First-principles data

chalcopyrite ZnGeAs<sub>2</sub>; revTPSS; a-axis lattice constant: 5.677 Å; c: 11.207 Å [expt.: a = 5.671, c = 11.153 Å (experimental value quoted from earlier work)]
CuAgBa<sub>2</sub> in R3m, No. 160, (11-20) plane strained biaxially by -2%; r2SCAN meta-GGA; a-axis lattice constant: 4.584 Å; c: 24.62 Å; density: 4.879 g/cm^3; mean nearest-neighbour distance: 2.992 Å; smallest first-neighbour distance of barium: 3.338 Å; d<sub>max</sub> from Ba to its first coordination shell: 3.430 Å
V6Cr5Al in Immm, Fe substituting for V (next to 2 Al, 6 Cr and 6 V), 16.7% Fe; r2SCAN meta-GGA; a-axis lattice constant: 4.042 Å; b lattice parameter: 5.833 Å; c: 12.37 Å; avg. dopant–NN distance (14 neighbors): 2.663 Å; change in average atomic volume: -2.416 %
Ba<sub>4</sub>Ge<sub>3</sub>S<sub>9</sub>Cl<sub>2</sub> in P6<sub>3</sub>, No. 173; PBE0; a-axis lattice constant: 9.925 Å; c: 12.180 Å [expt.: a = 9.82, c = 12.054 Å (hexagonal)]
ordered Ca<sub>2</sub>AgIn<sub>0.5</sub>Ga<sub>0.5</sub> in R-3m, No. 166; r2SCAN meta-GGA; a-axis lattice constant: 5.259 Å; c: 25.76 Å
Mo<sub>5</sub>Nb<sub>2</sub> in I4/mmm, No. 139, -0.8% axial strain in the [110] direction; r2SCAN meta-GGA; a-axis lattice constant: 3.180 Å; c: 22.43 Å; density: 9.746 g/cm^3; mean nearest-neighbour distance: 2.731 Å; smallest first-neighbour distance of niobium: 2.762 Å; d<sub>max</sub> from Nb to its first coordination shell: 2.806 Å
In<sub>2</sub>Se in C2/m, No. 12, (100) plane strained biaxially by -1.2%; DFT (PBEsol); a-axis lattice constant: 11.95 Å; b lattice parameter: 4.296 Å; c: 7.865 Å; density: 6.547 g/cm^3; mean nearest-neighbour distance: 2.814 Å; smallest first-neighbour distance of selenium: 2.776 Å [expt.: unstrained In2Se (phase not stated): density 6.17 g/cm³]
NaScSe<sub>2</sub>O<sub>6</sub> in Pnma, No. 62; MS2; a-axis lattice constant: 12.800 Å; b lattice parameter: 5.494 Å; c: 8.172 Å [expt.: a = 12.807, b = 5.465, c = 8.141 Å (298 K, diffraction, on the paper's own axes)]
Ti5Te4 in I4/m; r2SCAN meta-GGA; a-axis lattice constant: 10.19 Å; c: 3.759 Å; density: 6.378 g/cm^3; mean nearest-neighbour distance: 2.794 Å; separation of the closest pair of atoms: 2.781 Å [expt.: a = 10.16, c = 3.77 Å (Te4Ti5 type)]
K<sub>2</sub>CeP<sub>2</sub>O<sub>8</sub> in I4<sub>1</sub>/amd, No. 141; HSE06 hybrid DFT; a-axis lattice constant: 6.832 Å; c: 17.721 Å [expt.: a = 7.032, c = 16.68 Å (diffraction)]
Al<sub>11</sub>Ti<sub>5</sub> in Pmm2, No. 25, Zn at the Al position (site 2 of 11), doped with 4.55% zinc; r2SCAN meta-GGA; a-axis lattice constant: 2.847 Å; b lattice parameter: 4.618 Å; c: 19.58 Å; avg. dopant–NN distance (12 neighbors): 2.827 Å; change in average atomic volume: -0.307 %
ScHfTi2Sb2 in I4mm; r2SCAN meta-GGA; a-axis lattice constant: 3.989 Å; c: 15.43 Å; density: 7.612 g/cm^3; mean nearest-neighbour distance: 2.860 Å; mean bond length at the Hf site for 5-fold coordination: 2.911 Å
MgCd4SeTe4 in Imm2; HSE06 hybrid DFT; a-axis lattice constant: 4.570 Å; b lattice parameter: 4.575 Å; c: 32.06 Å; density: 5.268 g/cm^3; mean nearest-neighbour distance: 2.773 Å
HfZnGa2 in P4/mmm; DFT (PBEsol); a-axis lattice constant: 4.031 Å; c: 3.951 Å; density: 9.915 g/cm^3; mean nearest-neighbour distance: 2.822 Å
NiRhRu<sub>4</sub> in P3m1, No. 156; r2SCAN meta-GGA; a-axis lattice constant: 2.683 Å; c: 12.63 Å; density: 11.94 g/cm^3; mean nearest-neighbour distance: 2.586 Å; smallest first-neighbour distance of rhodium: 2.645 Å; d<sub>max</sub> from Rh to its first coordination shell: 2.698 Å
chalcopyrite CdSiAs<sub>2</sub> in I-42d, No. 122, Pd at the Si position, 1/8 substitution; r2SCAN meta-GGA; a-axis lattice constant: 5.931 Å; c: 10.95 Å; avg. dopant–NN distance (4 neighbors): 2.414 Å; change in average atomic volume: 0.562 %
Cr3Rh7 in C2/m; DFT (PBEsol) (remark: not the ground state); a-axis lattice constant: 13.51 Å; b lattice parameter: 3.734 Å; c: 5.274 Å; density: 11.19 g/cm^3; mean nearest-neighbour distance: 2.596 Å; interaxial angle β in the conventional cell: 102.1 degrees
Zn<sub>2</sub>Pt<sub>3</sub>Mg<sub>3</sub> in Immm, No. 71, (001) plane strained biaxially by +0.5%; r2SCAN meta-GGA; a-axis lattice constant: 3.651 Å; b lattice parameter: 4.079 Å; c: 16.38 Å; density: 10.74 g/cm^3; mean nearest-neighbour distance: 2.688 Å; smallest first-neighbour distance of magnesium: 2.730 Å
HgTe in F-43m; DFT-LDA; a-axis lattice constant: 6.434 Å [expt.: a = 6.46 Å (coloradoite, cubic)]
WMoSTe3 in Cm; r2SCAN+rVV10; a-axis lattice constant: 6.887 Å; b lattice parameter: 27.88 Å; c: 3.445 Å
4H-ZnS in P63mc, at 5 GPa; r2SCAN meta-GGA; a-axis lattice constant: 3.734 Å; c: 12.24 Å; density: 4.377 g/cm^3; mean nearest-neighbour distance: 2.288 Å; smallest first-neighbour distance of sulfur: 2.286 Å; d<sub>max</sub> from S to its first coordination shell: 2.292 Å [expt.: ZnS (4H, P63mc) at ambient pressure: a = 3.82, c = 12.48 Å; ZnS (wurtzite, P63mc) at ambient pressure: density 4 g/cm³ (293 to 298 K)]
AlGaInAs<sub>3</sub> in C222<sub>1</sub>, No. 20; r2SCAN meta-GGA; a-axis lattice constant: 5.832 Å; b lattice parameter: 17.36 Å; c: 5.816 Å; density: 4.920 g/cm^3; mean nearest-neighbour distance: 2.488 Å
21R-SiC, at 4 GPa; r2SCAN meta-GGA; a-axis lattice constant: 3.061 Å; c: 52.55 Å; density: 3.280 g/cm^3; mean nearest-neighbour distance: 1.874 Å; smallest first-neighbour distance of carbon: 1.873 Å; d<sub>max</sub> from C to its first coordination shell: 1.882 Å [expt.: SiC (21R, R3m) at ambient pressure: a = 3.073, c = 52.78 Å (300 K); SiC (carborundum) at ambient pressure: density 3.17 g/cm³]
Zr2CS MAX phase in P63/mmc; r2SCAN meta-GGA; a-axis lattice constant: 3.427 Å; c: 12.20 Å; density: 6.063 g/cm^3; mean nearest-neighbour distance: 2.418 Å [expt.: a = 3.396, c = 12.11 Å (diffraction), density 6.2 g/cm³]
ordered Ga<sub>0.25</sub>Al<sub>0.75</sub>N in P-43m, No. 215; r2SCAN meta-GGA; a-axis lattice constant: 4.401 Å; density: 4.027 g/cm^3; mean nearest-neighbour distance: 1.899 Å; smallest first-neighbour distance of aluminum: 1.891 Å; d<sub>max</sub> from Al to its first coordination shell: 1.891 Å
Hf3Fe4Al in R-3m; r2SCAN meta-GGA; a-axis lattice constant: 4.314 Å; c: 21.21 Å; density: 11.45 g/cm^3; mean nearest-neighbour distance: 2.592 Å
Al<sub>3</sub>PtNb<sub>2</sub> in Cmmm, No. 65, (001) plane strained biaxially by +2%; r2SCAN meta-GGA; a-axis lattice constant: 3.708 Å; b lattice parameter: 12.51 Å; c: 4.173 Å; density: 7.923 g/cm^3; mean nearest-neighbour distance: 2.758 Å; smallest first-neighbour distance of platinum: 2.729 Å
Nb<sub>2</sub>SrO<sub>6</sub> in P-31m, No. 162; HSE06 hybrid DFT; a-axis lattice constant: 5.292 Å; c: 5.337 Å; density: 4.740 g/cm^3; mean nearest-neighbour distance: 2.042 Å [expt.: Nb2SrO6 (monoclinic, P21/c): density 5.11 g/cm³ (298 K)]
LaB<sub>4</sub> in P4/mbm, No. 127; DFT (PBEsol); a-axis lattice constant: 7.264 Å; c: 4.151 Å [expt.: a = 7.3, c = 4.17 Å (ThB4 type)]
ScRb<sub>3</sub>F<sub>6</sub> in Fm-3m, No. 225; HSE06 hybrid DFT; a-axis lattice constant: 9.331 Å; density: 3.396 g/cm^3; mean nearest-neighbour distance: 2.341 Å
GaSH in P1, No. 1; r2SCAN+D3(BJ); a-axis lattice constant: 3.576 Å; b lattice parameter: 3.577 Å; c: 10.17 Å
ordered SrSi<sub>0.5</sub>Ge<sub>0.5</sub>O<sub>3</sub> in Fm-3m, No. 225; r2SCAN meta-GGA; a-axis lattice constant: 7.457 Å; density: 5.958 g/cm^3; mean nearest-neighbour distance: 1.991 Å